Computed values

Task: estimate the HSE06+SOC result for electrons in the conduction band of As2CuO7Sc (C2, monoclinic).
Answer: Seebeck coefficient at 300 K (doping 1e+18 per cm³) -393 μV/K, Seebeck coefficient at 300 K (doping 1e+19 per cm³) -204 μV/K and Seebeck coefficient at 300 K (doping 1e+20 per cm³) -64 μV/K

Q: What does r2SCAN give for CaTa2O6 (Imm2)?
A: The volume is 13.0 Å³ per atom.
Experimentally, CaTa2O6 (Pnma) has a volume of 12.41 Å³/atom (diffraction).

Q: What does G0W0+BSE give for CaH4Rb2 (I4/mmm, tetragonal)?
A: The binding energy of the lowest direct exciton is 0.929 eV, the energy of the lowest bright exciton is 5.372 eV and the refractive index at 589 nm with excitons is 1.730.

Q: What does MACE-MPA-0 (machine-learned potential) give for AlInIr2Mg2Ti2 (P-4m2, tetragonal) (+0.5% biaxial strain in the (001) plane)?
A: The energy relative to the unstrained cell is 0.231 meV/atom and the mean in-plane stress, positive in tension is 0.458 GPa.

Q: What does r2SCAN give for RbCaSbI6 (P312) (+1.5% biaxial strain in the (0001) plane)?
A: The lowest optical phonon at the zone centre (negative if imaginary) is 15.90 cm⁻¹.

Q: What does r²SCAN and r²SCAN+rVV10 give for CdC2O2N2H6I2 (P-1, triclinic)?
A: The electronic permittivity is 3.16, the ionic permittivity is 2.97, the refractive index is 1.78, the birefringence is 0.124, the reflectance below the gap is 0.078 and the electronic polarisability is 22.5 Å³ per formula unit.

Task: estimate the r²SCAN+rVV10 result for BaZnSb2 (Pnma).
Answer: field gradient Vzz (Ba) -0.99 ×10²¹ V/m², field gradient's asymmetry (Ba) 0.51, quadrupole coupling size (Ba) 5.63 MHz, highest NQR line (Ba) 2.94 MHz, field gradient Vzz (Zn) -1.19 ×10²¹ V/m² and field gradient's asymmetry (Zn) 0.68

Task: estimate the SCAN0 result for HgZnSe2 (Cm) (Pm order with 50% unlike pairs) (remark: doubtful: it includes the strain energy of another functional's geometry).
Answer: energy relative to the R3m order 0.183 meV/atom

Task: estimate the r2SCAN result for BaO8S2Sr (P-3m1, trigonal).
Answer: volume 17.0 Å³ per atom

Q: What does r2SCAN give for InMnS4Zn (Imma, orthorhombic) (at 600 K) (remark: metallic, and in good metals electrons carry most of the heat; the lattice part leaves out scattering by electrons, so may be too high)?
A: The lattice thermal conductivity within one 100 nm grain (a) is 1.7 W/(m K), the lattice thermal conductivity within one 100 nm grain (b) is 1.7 W/(m K) and the lattice thermal conductivity within one 100 nm grain (c) is 1.6 W/(m K).

Task: estimate the r²SCAN+rVV10 result for Cd30S10Se22Sn (Cm, monoclinic).
Answer: calculated band gap 0.86 eV

Task: estimate the r²SCAN+rVV10 result for monoclinic Al2O3(100) covered by cubic MgAl2O4(100).
Answer: shortest distance across 1.84 Å